Simulation summary

## Na3BP2 in P2_1/c
Boltzmann equation in r2SCAN results
off-diagonal fraction κ_OD/κ_L at 300 K (BTE, r2SCAN): 36.23 %
lattice thermal conductivity anisotropy ratio κ_max/κ_min at 300 K (BTE, r2SCAN): 1.37
lowest directional κ_L at 300 K (r2SCAN, phonon BTE): 0.87 W m⁻¹ K⁻¹
average phonon broadening relative to mode frequency at 300 K from the BTE with the r2SCAN functional: 5.56 %
r2SCAN direction-averaged lattice thermal conductivity κ_L at 300 K: 0.996 W m⁻¹ K⁻¹

## melt-quenched amorphous AlNO (atomic ratio Al:N:O = 42.9:14.3:42.9), Al-site Ni (Ni_Al)
hybrid DFT (HSE06) results
remark: this method failed its lab check in oxides; a learned potential made the glass
standard deviation over sites of the 0/-1 transition level above the valence band edge: 0.59 eV

## Hf4MoIr3 in I4/mmm
DFT-PBEsol results
average DOS within approximately ±0.2 eV of the Fermi level: 0.383 states/eV per atom
G_VRH: 90.80 GPa
E_Hill: 239.0 GPa
elastic stiffness coefficient c11: 343.2 GPa
elastic stiffness coefficient c12: 164.7 GPa
elastic stiffness coefficient c13: 141.6 GPa

## magnesium gallium sulfide Mg11Ga18S36 in P1
DFT (r2SCAN) results
hole self-trapping energy: 0.49 eV
hole polaron level above the VBM: 1.38 eV

## CdHgSeTe in R3m
Stillinger-Weber (force field) results
frequency of the lowest Γ-point optical mode (negative values denote imaginary frequencies): 32.92 1/cm

## cubic PbZrO3 in Pm-3m, electrons
r2SCAN + spin-orbit coupling results
S (900 K, doping 1e+18 cm⁻³): -598 uV/K
S (900 K, doping 1e+19 cm⁻³): -401 uV/K
S (900 K, doping 1e+20 cm⁻³): -212 uV/K
S (900 K, doping 1e+21 cm⁻³): -79 uV/K

## La-Pd-Zn compound LaPd2Zn3 in P6/mmm
DFT (r2SCAN) results
D(E_F): 0.64 per eV per atom

## tetrarooseveltite (BiAsO4), hole transport
r2SCAN + spin-orbit coupling results
largest ratio of power factor to scattering time at 300 K: 17 ×10¹⁰ W/(m K² s)
largest ratio of power factor to scattering time at 600 K: 35 ×10¹⁰ W/(m K² s)
largest ratio of power factor to scattering time at 900 K: 46 ×10¹⁰ W/(m K² s)

## BaIn2Te4 in I4/m
r2SCAN+rVV10 results
average Bader charge of Ba: 1.52 e
average Bader charge of In: 0.80 e
average Bader charge of Te: -0.78 e

## Sc-Sn compound ScSn in Cmcm, wavelength: 633, thickness: 10
r2SCAN, from the optical spectrum results
plasma frequency of the Drude term: 3.67 eV

## junction between Ge and AlP1−xSbx (x = 0.3125) on Ge(110)
HSE06 + spin-orbit coupling results
valence band offset (first layer relative to the second layer): 0.870 eV
calculated band gap of the first layer: 0.716 eV
calculated band gap of the second layer: 1.40 eV

## titanium niobium platinum nitride Ti2NbPtN in P4/mmm
DFT (r2SCAN) results
D(E_F): 0.57 per eV per atom

## In2B2PAs3(010) surface in Cm, 3.7 Å film
r2SCAN+D3(BJ)-ATM results
surface formation energy: 0.34 J m⁻²

## MnSb2O6 in C2/m
r2SCAN+U results
total magnetic moment per atom: 0.00 μB per atom
observed: MnSb2O6 (trigonal chiral layered, P321): saturation moment per atom 0.5444 μB (powder, in a saturating field, 2.4 K, pulsed-field magnetisation)

## Be4CdPo4Te in I-4, interstitial H
r2SCAN, against HSE06's band edges results
donor ionisation energy (E_C − E_D): 1.74 eV
defect acceptor level above the valence band edge: 0.45 eV
deepest defect level measured from the nearest band edge: 0.45 eV
ΔE_form(H_i, q = +1) at the VBM: 1.44 eV

## C10H4Br2N4S4 in P2_1/c, at 2 GPa
DFT (LDA) results
electron effective mass m*: 1.55 m0

## Pt-In-Bi compound Pt4InBi12 in Im-3
r2SCAN+rVV10 results
shear elastic modulus: 22.0 GPa
elastic modulus: 60.3 GPa
lateral contraction ratio ν: 0.37
ρ: 11.7 g cm⁻³
bulk modulus −V(∂P/∂V): 77.5 GPa
universal anisotropy: 0.70

## Mn-Co-Sn compound MnCo2Sn in P4/mmm
HSEsol results
calculated bandgap energy: 0.00 eV

## Tl2Zr(PO4)2 in P-3
r2SCAN shifted to the HSE06 gap results
static index of refraction (electronic only): 1.80
ε_∞: 3.25
refractive index at a wavelength of 589 nm: 1.84
double refraction at long wavelengths: 0.017
birefringence Δn at 589 nm: 0.021
Abbe number: 33

## Gd-Zn compound Gd3Zn11 in Immm
DFT (r2SCAN) results
number of 5d electrons per gadolinium atom in filled states: 3.0
centroid of the occupied Gd 5d PDOS (E_F = 0): -2.21 eV
number of 4f electrons per gadolinium atom in filled states: 7.0
centroid of the occupied Gd 4f PDOS (E_F = 0): -5.42 eV
number of 3d electrons per zinc atom in filled states: 10
centroid of the occupied Zn 3d PDOS (E_F = 0): -7.51 eV

## BaGe on 6H-SiC(000-1)
r2SCAN with HSE06 band edges results
remark: this method failed its lab check
electron injection barrier: 2.44 eV
hole injection barrier: 0.47 eV

## RhGa2Al6 in P-62m
DFT (r2SCAN) results
volume per atom: 16.2 Å3/atom

## Ni-Cu compound NiCu4 in I4/m
DFT (r2SCAN) results
volume per atom: 11.2 Å3/atom

## HfZr2Se6 in P-31c, +1% biaxial strain in the (0001) plane
HSE12s results
calculated bandgap energy: 1.05 eV